hybrid DFT (HSE06) predicts that lithium niobate-type MgGeO3 has a calculated least direct gap of 4.71 eV. In experiments on MgGeO3 (Pbca), the optical gap is 5.68 eV (polycrystal, 295 K, diffuse reflectance).